First-principles data

With DFT-PBE, we obtain for tetragonal rhodium oxide (RhO$_{2}$) in P4$_{2}$/mnm (at 6 GPa) a volume of 10 Å³ per atom.

With DFT-r2SCAN, we obtain for cubic Sr-Ir-Pb compound SrIrPb$_{3}$ in Pm-3m a volume of 31 Å³ per atom.

Calculations on hexagonal potassium nickel arsenide (KNiAs) in P6$_{3}$/mmc with r²SCAN+rVV10 yield a volume of 23 Å³ per atom.

With rev-vdW-DF2, we obtain for CsScI3 in P63/mmc a volume of 39 Å³ per atom.

With MACE-MPA-0 (machine-learned potential), we obtain for tetragonal ordered Hf$_{0.5}$Ti$_{0.5}$O$_{2}$ in P-4m2 a volume of 11 Å³ per atom.

With DFT-r2SCAN, we obtain for hexagonal Ta$_{3}$Cr$_{3}$SiP$_{2}$ in P-62m a volume of 13 Å³ per atom.

Calculations on LiB5CH5 in P-1 with DFT-r2SCAN yield a volume of 10 Å³ per atom.

Calculations on tetragonal ordered LaAs$_{0.5}$P$_{0.5}$ in P4/mmm with PET-OMAD-S (machine-learned potential) yield a volume of 28 Å³ per atom.

Calculations on tetragonal ordered Sc$_{0.5}$Al$_{0.5}$N in P-4m2 (-2.4% biaxial strain in the (001) plane) with DFT-PBEsol yield a volume of 12 Å³ per atom.

Calculations on HgZnTe2 in P3m1 with MACE-MPA-0+D3(BJ) (machine-learned potential) yield a volume of 32 Å³ per atom.

Calculations on monoclinic KOH·H$_{2}$O in P2$_{1}$ with HSE06+D3 yield a volume of 10 Å³ per atom.

Calculations on NaNbS2 in P63/mmc with DFT-PBEsol yield a volume of 17 Å³ per atom. Experiment gives it a volume of 17.81 Å³/atom (diffraction).

Calculations on monoclinic CaGeTe$_{2}$ in Pm with r²SCAN+rVV10 yield a volume of 31 Å³ per atom.

Calculations on cubic ordered Na$_{0.5}$Li$_{1.5}$S in Pn-3m with PET-OMAD-S (machine-learned potential) yield a volume of 18 Å³ per atom.

With DFT-r2SCAN, we obtain for rhombohedral rubidium gold carbide (Rb$_{3}$AuC$_{4}$) in R-3m a volume of 27 Å³ per atom.

Calculations on monoclinic KAsH$_{2}$ in P2$_{1}$/m with DFT-r2SCAN yield a volume of 21 Å³ per atom.

Calculations on CuAl2-type Zr$_{2}$Ni with DFT-r2SCAN yield a volume of 18 Å³ per atom. Experimentally, it has a volume of 18.47 Å³/atom (diffraction).

Calculations on monoclinic Li$_{2}$SbAsTe$_{4}$ in Cm with r²SCAN+rVV10 yield a volume of 27 Å³ per atom.

Calculations on orthorhombic Tc-Co-Al compound TcCoAl$_{4}$ in F222 with DFT-r2SCAN yield a volume of 13 Å³ per atom.

With DFT (LDA), we obtain for hexagonal ZnSe a volume of 22 Å³ per atom. Measurements on ZnSe (P63mc) find a volume of 22.39 Å³/atom (diffraction).

With r²SCAN+rVV10, we obtain for orthorhombic BAsH$_{4}$ in Amm2 a volume of 11 Å³ per atom.

With DFT-PBEsol, we obtain for tetragonal NdSbTe in P4/nmm a volume of 29 Å³ per atom.

Calculations on TaVWC2 in R3m with PET-OMat-S (machine-learned potential) yield a volume of 12 Å³ per atom.

With DFT-r2SCAN, we obtain for trigonal strontium zinc antimonide (SrZn$_{2}$Sb$_{2}$) in P-3m1 a volume of 27 Å³ per atom. Experiment gives SrZn2Sb2 (P-3m1) a volume of 27.06 Å³/atom (diffraction).